First-principles data

At the r²SCAN+rVV10 level, USb (R3̄m) shows a shear elastic modulus of 34.3 GPa, an elastic modulus of 87.1 GPa, a Poisson's ratio (μ) of 0.27, a crystallographic density D_x of 9.64 g cm⁻³, a bulk modulus of 61.1 GPa and a universal anisotropy of 3.1. In the lab, USb (6-coordinated, Fm-3m) shows a bulk modulus of 62 GPa. In the lab, USb (NaCl type, Fm-3m) shows a density of 9.98 g/cm³.
At the r²SCAN+D4 level, TiW₅ (Cmmm) shows a K_0 of 283 GPa.
According to DFT (LDA), Hf2NbSe6 (R-3) has a D(E) averaged from about 0.2 eV below to about 0.2 eV above E_F of 0.437 states/eV per atom.
According to DFT-r2SCAN, Sc2PdAl3 (P63/mmc) has an imaginary part of the interband dielectric function at 3 eV of 9.8 and an imaginary part of the interband dielectric function at 5 eV of 12.
At the DFT-r2SCAN level, PrOs4B4 (P42/n) shows an intensity reflection coefficient at 450 nm of 47 %, an intensity reflection coefficient at 550 nm of 49 %, an intensity reflection coefficient at 633 nm of 49 % and an intensity reflection coefficient at 650 nm of 48 %.
According to DFT-r2SCAN, LaCeAg₂O₂Se₂ (P4mm) has an Ag 4d orbital occupancy per atom of 9.8, a mean energy of the filled silver 4d states measured from the valence band edge of -5.25 eV, a La 5d orbital occupancy per atom of 1.3, a mean energy of the filled lanthanum 5d states measured from the valence band edge of -4.85 eV, a La 4f orbital occupancy per atom of 0.2 and a mean energy of the filled lanthanum 4f states measured from the valence band edge of -3.97 eV.
At the PET-OMAD-S+D3(BJ) (machine-learned potential) level, MgZn₅S₆ (Pmm2) shows a formation enthalpy of -0.97 eV per atom.
According to r²SCAN+rVV10, a-Ge₂₃Ga₁₇Se₆₀ (remark: a learned potential made the glass; this method failed its lab check; its conductivities tend to be low) has an AF thermal conductivity at room temperature of 0.199 W/mK and a 300 K thermal diffusivity of 0.139 mm²/s.
According to HSE06+SOC, BeSnSb₂ (I4̄2d) has an electrical conductivity per relaxation time σ/τ of the undoped material at room temperature of 0.00083 ×10¹⁸ per Ω m s, an electrical conductivity per relaxation time σ/τ of the undoped material at 600 K of 0.097 ×10¹⁸ per Ω m s and an electrical conductivity per relaxation time σ/τ of the undoped material at 900 K of 0.63 ×10¹⁸ per Ω m s.
At the DFT-r2SCAN level, BaAuSn (Imm2) shows a crystallographic density D_x of 8.53 g cm⁻³, a ΔE vs. competing phases of -23 meV/atom, an atomization energy per atom of 3.71 eV per atom and a total DOS at the Fermi energy of 0.27 per eV per atom.
According to DFT-r2SCAN, Nb₁₂MnAl₃ (Pmmm) has a Nb 4d orbital occupancy per atom of 4.3, a niobium 4d band centre (filled states only, Fermi level at zero) of -1.86 eV, a Mn 3d orbital occupancy per atom of 5.6, a manganese 3d band centre (filled states only, Fermi level at zero) of -2.52 eV, an Al 3p orbital occupancy per atom of 2.2 and an aluminum 3p band centre (filled states only, Fermi level at zero) of -2.46 eV.
According to r²SCAN+U+rVV10, K3Na8Fe(NO3)2(SO4)6·6H2O (R-3) has an electric field gradient V_zz at K of -1.43 ×10²¹ V/m², an asymmetry parameter of the electric field gradient at K of 0.43, a magnitude of the K quadrupole coupling constant of 2.09 MHz, a highest K NQR frequency of 1.08 MHz, an electric field gradient V_zz at Fe of 0.27 ×10²¹ V/m² and an asymmetry parameter of the electric field gradient at Fe of 0.00.
At the DFT-r2SCAN level, Sr3Ag4In2 (C2/m) (remark: metallic, and in good metals electrons carry most of the heat) shows a K/G of 2.98, a P-wave velocity V_P of 3.12 km s⁻¹, a v_t of 1.50 km s⁻¹, an average acoustic velocity of 1.69 km s⁻¹, a T_Debye of 167 K and a minimum lattice thermal conductivity of 0.37 W/mK.
According to r²SCAN+rVV10, a (100)-oriented surface of NO₂ (Pnma) (remark: perhaps lowered by a distortion) has a γ_surf of 0.16 J/m².
According to DFT-r2SCAN, Sc12RhIn3 (P4/mmm) has a shortest Sc–Rh bond length of 2.92 Å, a d_NN(Sc–Sc) of 2.92 Å and a shortest Sc–In bond length of 3.19 Å.
At the DFT-r2SCAN level, Nb4CrRu3 (P4/mmm) shows a real dielectric function ε_1(633 nm) of 2.6 and an ε_2 at 633 nm of 34.
At the SevenNet-l3i5 (machine-learned potential) level, cubic PbHfO₃ shows a formation enthalpy of -2.55 eV per atom.
At the DFT-r2SCAN level, Sr3Pt2Sn4 (C2/m) shows a plasma frequency ω_p of 2.75 eV, an rms electron group velocity at E_F of 4.21 ×10⁵ m/s, a product of electrical resistivity ρ and carrier mean free path λ of 29.7 ×10⁻¹⁶ Ω m², a smallest intraband plasma frequency of 2.30 eV, a maximum plasma energy ħω_p of 3.18 eV and a ρ × λ (best axis) of 23.8 ×10⁻¹⁶ Ω m².
According to DFT-r2SCAN, Na₂TcF₇ (C2/c) has a b-axis hole effective mass of 11 m₀.
According to DFT-r2SCAN, CoRhPt (I4mm) has a net magnetization of 1.16 μ_B/atom.
According to optB88-vdW, Sb₂Te₃ (P3̄m1) has a volume per atom of 35.0 Å^3/atom. Experiment gives Sb2Te3 (R-3m) a volume of 31.24 Å³/atom (diffraction).
According to r²SCAN+rVV10 shifted to the HSE06 gap, Ag3PdBr7 (Cm) has a refractive index extrapolated to infinite wavelength of 2.89, a high-frequency dielectric constant of 8.35, an index of refraction at 589 nm of 2.29, a long-wavelength refractive-index anisotropy of 0.407, an optical birefringence at 589 nm of 0.506 and a photon energy at which the direct absorption coefficient reaches 1 μm⁻¹ of 1.13 eV.
At the DFT-r2SCAN level, Sr₂AgGa₄Ge₃ (P4̄m2) shows an imaginary part of the interband dielectric function at 3 eV of 17 and an imaginary part of the interband dielectric function at 5 eV of 6.0.
At the DFT-r2SCAN level, Mg3HfNi8 (R3m) shows a mean net atomic charge of Mg from Bader analysis of 1.58 e, a mean net atomic charge of Hf from Bader analysis of 1.50 e and a mean net atomic charge of Ni from Bader analysis of -0.78 e.
According to DFT-r2SCAN, the (010) surface of Y4Pd3Si (Pmm2) (ending in Y2Pd2 over Y2PdSi) has a WF of 3.38 eV.
At the r²SCAN with HSE06 band edges level, H in an interstitial position (Hᵢ) in aragonite CaCO₃ (in the growth limit that most favours this defect) shows an energy of defect formation with the Fermi level at the gap centre of 1.74 eV.
At the r²SCAN+rVV10 level, wurtzite ZnTe (P6₃mc) shows an electron density-of-states effective mass of 0.12 m₀, a conduction band effective density of states N_c at room temperature of 1.1e+18 cm⁻³, an energy separation between the two lowest conduction bands of 0.05 eV, a hole effective mass m_p* of 0.72 m₀, a m_dh* of 1.1 m₀ and an effective valence band density of states (300 K) of 3.1e+19 cm⁻³. Experiment gives ZnTe (zincblende, F-43m) a hole mass of 0.65 m_e.
According to SevenNet-l3i5 (machine-learned potential), HfCo3 (Pm-3m) has a longitudinal wave velocity of the polycrystalline aggregate of 4.470 km s⁻¹, a v_t (polycrystal) of 1.819 km s⁻¹ and an elastic-constant Debye temperature T_D of 261.1 K.
According to r²SCAN+rVV10, ScTeI (Pmmn) has an average QTAIM atomic volume of Sc of 11.6 Å3, an average QTAIM atomic volume of Te of 42.2 Å3 and an average QTAIM atomic volume of I of 47.0 Å3.
According to DFT-r2SCAN, YPt₂Ga₃ (P6/mmm) has an yttrium 4d density of states at the Fermi energy per eV per yttrium atom of 0.46, a platinum 5d density of states at the Fermi energy per eV per platinum atom of 0.27, a gallium 4s density of states at the Fermi energy per eV per gallium atom of 0.029 and a gallium 4p density of states at the Fermi energy per eV per gallium atom of 0.26.
According to DFT-r2SCAN, a (100)-oriented surface of Ca₂Zr₃O₈ (C2/m) (Ca-terminated, with 2 O beneath, from the bulk band edges) has a surface ionization potential (IP) of 4.64 eV.
According to DFT-r2SCAN, RhAu3Zn6 (P21/m) has a product of resistivity and electron mean free path along the least favourable axis of 19.0 ×10⁻¹⁶ Ω m².